Formula  Space group  Case  expt.  Method  Remark  Result
trigonal CsCaBiCl₆  P312  -  -  r2SCAN+rVV10  -  D_calc 3.04 g/cc; ΔE vs. competing phases 38 meV per atom; crystal binding energy relative to isolated atoms 3.51 eV/atom
BAl2As3  P3m1  -  -  PET-OMAD-S (machine-learned potential)  -  elastic stiffness c44 38.48 GPa; Poisson's ratio from the Hill-averaged bulk and shear moduli 0.268; hardness (Vickers, empirical estimate) 6.543 GPa; longitudinal wave velocity of the polycrystalline aggregate 5.815 km s⁻¹; transverse acoustic velocity vT in polycrystalline form 3.274 km s⁻¹; ΘD (elastic) 400.7 K
orthorhombic SrSiN₂  Pna2₁  -  -  r2SCAN  -  D_calc 4.40 g/cc; crystal binding energy relative to isolated atoms 5.33 eV/atom
stannite-type copper zinc tin selenide  -  under biaxial strain of -2.4% in the (110) plane  -  MACE-MPA-0 (machine-learned potential)  -  elastic strain energy 8.341 meV per atom; average of the two in-plane principal stresses (tension taken as positive) -2.341 GPa
MgZnO2  R3m  +0.75% biaxial strain in the (0001) plane  -  PET-MAD-S 1.6 (machine-learned potential)  -  cell volume per atom 12 Å³/atom
orthorhombic bismuth triselenide  -  -  -  r2SCAN+D4  -  net magnetic moment μ 0.0 μB per atom
Li2Hg3PbBi4  P4/mmm  -  -  r2SCAN, for the best-conducting or the mean polarisation  -  energy ħω_pl of the lowest plasma resonance (highest-conductivity or mean polarisation) 11.94 eV
tetragonal GeSi₂O₆  I4̄2m  -  -  r2SCAN  -  D_calc 2.18 g/cc; ΔE vs. competing phases 53 meV per atom; crystal binding energy relative to isolated atoms 5.93 eV/atom
rhombohedral P₈S₃  R3  -  -  r2SCAN+rVV10 with independent particles and HSE06's gap, at long wavelengths  -  long-wavelength birefringence in the independent-particle approximation 0.054; independent-particle refractive index in the long-wavelength limit 2.49
hexagonal BaCuSi  P6₃/mmc  -  -  r2SCAN, from the optical spectrum  -  plasma frequency ωp of the free electrons 4.48 eV
LiMgH3  Pna21  -  -  r2SCAN  -  D_calc 1.24 g/cc; ΔE vs. competing phases 23 meV per atom; crystal binding energy relative to isolated atoms 2.38 eV/atom
ZnTe with As impurities at 10^17.4 cm⁻³, grown at 1000 °C under conditions corresponding to 0.2 on a scale from anion-poor (0) to anion-rich (1)  -  -  -  VASP (PBEsol with hybrid band edges)  -  log10 of the p-type carrier density in 1/cm³ 17.39; base-10 logarithm of the compensating charge per cubic centimeter 15.15; thermodynamic supersaturation -1.07 eV
Sr2Cu3O5  Cmmm  -  -  r2SCAN  -  smallest principal plasma frequency ħω_p 0.54 eV; flat-surface solar absorptance 56 %; plasmonic figure of merit −ε′/ε″ at 633 nm 0.00; 633 nm reflectivity 31 %; reflectance difference between polarizations at 633 nm 53 points
trigonal MgBe₂As₂  P3̄m1  -  -  QSGW  -  computed bandgap energy 1.7 eV
orthorhombic Ba₅Ga₂Se₈  Cmce  -  -  HSE06  -  computed direct band gap 2.85 eV
monoclinic Li₂Mo₆P₃Cl₃  Pm  2D sheet, 1 layer thick  -  PBE+D3(BJ)  doubtful  cleaving energy 0.4 J m⁻²
rhombohedral manganese hexafluorozirconate (MnZrF₆)  R3̄  -  -  r2SCAN  -  computed direct band gap 3.80 eV
cubic LiMgPd₂  Fm3̄m  -  -  r2SCAN  -  electrical resistivity due to phonon scattering at room temperature in the direction of highest conductivity, calculated with r²SCAN 2.99 micro-ohm cm; r2SCAN electrical resistivity anisotropy ratio (max/min) 1; resistivity due to phonon scattering at 77 K, calculated with Ziman's formula 0.51 micro-ohm cm; phonon-limited temperature coefficient of resistivity α (r2SCAN, 300 K) 0.37 % per K; Drude momentum relaxation time at room temperature calculated with r²SCAN 37.0 fs; unscreened plasma frequency ωp from the r²SCAN functional 6.64 eV
hcp hafnium metal  -  under +4.5% shear between [0001] and [112̄0]  -  PET-OMAD-S (machine-learned potential)  -  lowest Γ-point phonon frequency excluding acoustic modes (imaginary reported as negative) 76.88 1/cm
hexagonal ErPdIn  P6̄2m  -  -  PBE  -  cell volume per atom 22 Å³/atom
monoclinic MnFeO₃  Cc  start: r²SCAN  -  G0W0 from r2SCAN  -  fundamental gap from single-shot GW on top of r²SCAN 1.38 eV; G0W0/r2SCAN lowest spin-allowed direct bandgap 1.66 eV; splitting between majority- and minority-spin conduction band minima in r²SCAN-based G0W0 0.00 eV; quasiparticle spin splitting of the VB edge in r²SCAN-based G_0W_0 0.00 eV
fcc elemental silver  -  under biaxial strain of -1.5% in the (001) plane  unstrained Ag (Fm-3m): volume = 17.05 Å³/atom (293 K, diffraction)  r2SCAN  doubtful: the k-mesh, or the interpolation on it, may be too coarse  cell volume per atom 17 Å³/atom
tetragonal Ga₄GeSiS₂  I4̄  -  -  r2SCAN, of the electrons alone, at long wavelengths  -  index of refraction 3.262; double refraction 0.139
rhombohedral RbInO₂  R3̄m  -  -  r2SCAN  -  average electron effective mass 0.31 m_0
tetragonal LiCaMnH₈  I4̄  -  -  r2SCAN  -  D_calc 2.00 g/cc; ΔE vs. competing phases 20 meV per atom; crystal binding energy relative to isolated atoms 2.61 eV/atom
alpha-lithium metaaluminate  -  under biaxial strain of +1.2% in the (0001) plane  -  GW (G0W0 from PBEsol)  -  computed lowest direct band-gap energy E_dir 9.036 eV
hexagonal KAcO₂  P6₃/mmc  -  -  PBEsol  -  cell volume per atom 20 Å³/atom
orthorhombic AuMo₂S₄Br  Pmc2₁  -  -  r2SCAN+rVV10  -  D_calc 5.88 g/cc; ΔE vs. competing phases 31 meV per atom; crystal binding energy relative to isolated atoms 4.44 eV/atom
wurtzite indium(III) phosphide  -  -  InP (F-43m): highest zone-centre phonon = 304 cm⁻¹ (at room temperature, by Raman scattering, on a single crystal)  PBEsol  without LO-TO splitting  highest phonon wavenumber at q = 0 (without LO–TO splitting) 326 1/cm
SnSiO4  Cmmm  +4.5% shear strain between [001] and [010]  -  PBEsol  -  static dielectric constant 13
MgInGaTe4  I-4  -  -  HSE06  -  computed direct band gap 1.46 eV
Si2O3ClF  Pmn21  -  -  r2SCAN+rVV10  -  computed bandgap energy 6.4 eV